1. Hf2CP (P63/mmc): r²SCAN (remark: without LO-TO splitting) top optical phonon 526 cm-1
2. SrGd2O4 (Pnma): r²SCAN net moment 0.00 μB/atom
3. P4 Rh6 Yb1 (P-6, #174): r²SCAN net moment 0.00 μB/atom
4. Fe2CrO5 (C2/c): r²SCAN+U energy above hull 60 meV/atom, density 4.99 g/cm³
5. Hf1 O8 Ti2 Zr1 (Cm, #8), (001) in-plane biaxial strain of -2.4%: GLLB-SC calculated band gap 5.06 eV
6. MoMnIrSi (F-43m): r²SCAN permittivity at 633 nm (ε1) 21, permittivity at 633 nm (ε2) 23
7. Mn1 Ni9 Sc2 (P4/mmm, #123): r²SCAN mean interband ε2 from 800 to 2500 nm 36
8. chalcopyrite magnesium silicon nitride, electrons as charge carriers: r²SCAN + SOC Seebeck coefficient at 600 K (doping 1e+18 per cm³) -473 μV/K, Seebeck coefficient at 600 K (doping 1e+19 per cm³) -278 μV/K, Seebeck coefficient at 600 K (doping 1e+20 per cm³) -109 μV/K
9. a-Si–Se (13 at.% Si and 87 at.% Se): r²SCAN with HSE06's shift (remark: a learned potential made the glass) refractive index at 1550 nm 2.415
10. magnesium orthotellurate (Mg3TeO6) (R3, #146), temp. 300 K: r²SCAN frequency below which heat is carried in 100 nm grains (50%) 111 cm-1, frequency below which heat is carried in 100 nm grains (90%) 270 cm-1
11. β-germanium(IV) nitride (P63/m, #176), under +3.6% shear between [1-100] and [11-20]: r²SCAN lowest optical phonon at the zone centre (negative if imaginary) 112.1 cm⁻¹, mean electronic relative permittivity 4.785, long-wavelength refractive index (mean over directions) 2.188; vs experiment: unstrained Ge3N4 (Fd-3m): refractive index 2.4 (Brillouin scattering combined with laser ultrasonics)
12. Ru4 Ti5 V1 (P4/mmm, #123): r²SCAN log moment slope with log volume 2.25, hydrostatic bulk modulus 196 GPa